crystal & symmetry & case & method & remark & result & experiment \\
\hline
monoclinic FeCuSb & C2/m, monoclinic & - & r²SCAN & - & net magnetization 0.0 μB/atom & FeCuSb (P4/nmm): saturation moment per atom = 0.5667 μB (polycrystal, 2 K, SQUID magnetometry) \\
orthorhombic AuInSn₂ & Cmcm, orthorhombic & - & r²SCAN & - & cell volume per atom 25 A^3/atom & - \\
tetragonal VGa₃ & I4/mmm, tetragonal & - & r²SCAN & - & Drude plasma frequency 1.35 eV; vF,rms 2.23 ×10⁵ m/s; interconnect figure of merit ρλ 69.6 ×10⁻¹⁶ Ω m²; minimum plasma frequency 1.27 eV; ħω_p (max) 1.52 eV; ρλ product along the best axis 54.6 ×10⁻¹⁶ Ω m² & - \\
monoclinic Y₄Sb₂AsS & P2/m, monoclinic & - & r2SCAN+rVV10 & - & n(Y 4d) per atom summed over filled states 2.0; n(Sb 5s) per atom summed over filled states 1.5; normalized first moment of the occupied Sb 5s projected density of states about EF -9.65 eV; n(Sb 5p) per atom summed over filled states 3.9; normalized first moment of the occupied Sb 5p projected density of states about EF -2.72 eV; n(As 4s) per atom summed over filled states 1.5 & - \\
rhombohedral Y₃AlO₆ & R3̄, rhombohedral & - & r²SCAN & - & n(Y 4d) per atom summed over filled states 1.2; DOS-weighted average of E − E_VBM over occupied Y 4d states -2.15 eV; n(Al 3p) per atom summed over filled states 0.7; DOS-weighted average of E − E_VBM over occupied Al 3p states -3.13 eV; n(O 2p) per atom summed over filled states 5.0; DOS-weighted average of E − E_VBM over occupied O 2p states -1.65 eV & - \\
1T-TiS₂ & - & valence-band holes & r2SCAN with spin–orbit coupling & The undoped crystal's own electrons and holes change the coefficient by 10 μV/K or more up to 10¹⁹ per cm³ at 300 K, up to 10²⁰ at 600 K and up to 10²⁰ at 900 K, and the second set's often at heavier doping and lower temperature too. Those values hang on the gap, and on giving electrons and holes the same relaxation time. r2SCAN usually makes a gap too narrow. HSE06 gives these bands a gap of 0.57 eV & thermopower S with 1e+18 carriers/cm³ at 600 K 71 μV K⁻¹; thermopower S with 1e+19 carriers/cm³ at 600 K 100 μV K⁻¹; thermopower S with 1e+20 carriers/cm³ at 600 K 186 μV K⁻¹; thermopower S with 1e+21 carriers/cm³ at 600 K 81 μV K⁻¹ & - \\
ScIr2Al & Fm-3m & on the lattice of ScIr2Cd & r²SCAN & - & Poisson's ratio νH in the Hill approximation 0.235; longitudinal sound velocity vl (polycrystalline) 4.554 km/s; isotropic aggregate VS 2.679 km/s; Debye temperature ΘD from the average sound velocity 346.3 K & - \\
tetragonal TiZn₂Ga & P4/mmm, tetragonal & - & HSE12s+SOC & - & lowest Γ-point phonon frequency excluding acoustic modes (imaginary reported as negative) 143.3 cm⁻¹ & - \\
Cd7BeSeTe7 & R3m & - & r²SCAN & - & CBM effective mass 0.13 m₀ & - \\
rhombohedral Rb₃Tl₃CoBr₈ & R3̄m, rhombohedral & - & r2SCAN+U+rVV10 shifted to the HSE06 gap & - & refractive index extrapolated to infinite wavelength 1.81; optical permittivity ε_opt 3.29; RI at 589 nm 1.86; birefringence in the long-wavelength limit 0.033; birefringence at 589 nm 0.041; νd 23 & - \\
amorphous Hf₀.₆₃Mg₀.₂₂Al₀.₁₅Ox & - & - & r2SCAN with HSE06's shift & a learned potential made the glass & theoretical optical band gap Eg from the Tauc plot 5.70 eV; refractive index at a wavelength of 633 nm 1.992 & - \\
trigonal Hf₂NbSe₃Te₃ & P3m1, trigonal & +1% biaxial strain parallel to (0001) & rev-vdW-DF2 & - & theoretical Eg 0.0 eV & - \\
monoclinic C₂H₆ClNO₄S₂ & P2₁/c, monoclinic & - & r2SCAN+rVV10 & - & cell volume per atom 11 A^3/atom & volume = 11.69 Å³/atom (173 K, diffraction) \\
monoclinic CuAg₈Ga₂ & C2/m, monoclinic & - & r²SCAN & - & imaginary part of the interband dielectric function at 3 eV 5.9; imaginary part of the interband dielectric function at 5 eV 3.7 & - \\
orthorhombic MgZn₂SeTe₂ & Imm2, orthorhombic & shear strain of +4.5% between the [100] and [010] directions & r²SCAN & - & average nearest-neighbor distance 2.547 Å; shortest center-to-vertex distance in the Zn coordination polyhedron 2.472 Å; maximum first-shell bond length around zinc 2.652 Å & - \\
cubic SrO(100)/antiperovskite Sr₃BiN(100) heterostructure & - & - & r2SCAN+rVV10 with HSE06 band edges & - & valence band offset (SrO relative to Sr₃BiN) -3.27 eV; conduction band offset (SrO relative to Sr₃BiN) 0.784 eV & - \\
monoclinic Cu₂InGaSe₂Te₂ & C2, monoclinic & (100) face, thickness t = 8.8 Å & PBEsol & - & E_surf 0.6 J/m² & - \\
monoclinic La₂FeCrO₆ & P2₁/c, monoclinic & - & HSE06 & - & theoretical Eg 3.2 eV & - \\
orthorhombic ZnSiAsP & I2₁2₁2₁, orthorhombic & - & r2SCAN shifted to the HSE06 gap & - & refractive index along the a axis at 589 nm 3.46; nb(589 nm) 3.45; refractive index along the c axis at 589 nm 3.51 & - \\
cubic Ce₃Ga & Pm3̄m, cubic & (110) face, half a layer of Ce termination above CeGa & r²SCAN & - & work function φ 3.0 eV & - \\
hexagonal Mg₂ZnBN₃ & P6₃/mmc, hexagonal & - & PBEsol & - & reciprocal of the direction-averaged inverse hole effective mass 0.438 m₀ & - \\
tetragonal Ag₂GaBO₄ & I4̄, tetragonal & +1.5% biaxial strain parallel to (001) & PBEsol & - & lowest Γ-point phonon frequency excluding acoustic modes (imaginary reported as negative) 54.90 cm⁻¹ & - \\
tetragonal La₂SnSi₂ & P4/mbm, tetragonal & - & r²SCAN & - & worst-axis resistivity scaling figure of merit ρ0 × λ 28.7 ×10⁻¹⁶ Ω m² & - \\
hexagonal NdHBr₂ & P6₃/mmc, hexagonal & - & r2SCAN+rVV10 & - & compression modulus 28 GPa & - \\
rhombohedral MgNpCl₆ & R3̄, rhombohedral & - & r2SCAN+rVV10 & - & magnetization 0.17 T & - \\
vertical PtSeS/PdS₂ heterostructure of monolayers & - & - & r2SCAN+rVV10 & - & binding energy between the layers 16.11 meV/Å^2; interlayer distance 3.159 Å; interfacial dipole step ΔV 0.193 eV & - \\
monoclinic CaV₅O₇ & P2₁/c, monoclinic & - & r2SCAN+U & - & Bader volume averaged over Ca sites 10.7 Å³; Bader volume averaged over V sites 8.8 Å³; Bader volume averaged over O sites 11.5 Å³ & - \\
tetragonal NaZnPO₄ & I4̄, tetragonal & - & HSE06 & - & theoretical Eg 6.0 eV & - \\
trigonal BaSr₂ZrAl₂O₉ & P3̄m1, trigonal & - & r²SCAN & - & lowest Γ-point phonon frequency excluding acoustic modes (imaginary reported as negative) 109.3 cm⁻¹ & - \\
tetragonal ordered Hf₀.₇₅Zr₀.₂₅Ir₃ & P4/mmm, tetragonal & - & r²SCAN & - & worst-axis resistivity scaling figure of merit ρ0 × λ 9.66 ×10⁻¹⁶ Ω m² & - \\
rhombohedral perovskite CsGeCl₃ & - & (101̄0) face, Cl termination above CsGe, from the bulk band edges & HSE06 & - & E_vac − E_VBM 5.4 eV & - \\
monoclinic Cs₃Bi₂ & C2/c, monoclinic & - & r2SCAN+rVV10 & - & formation energy per atom -0.5 eV/atom & - \\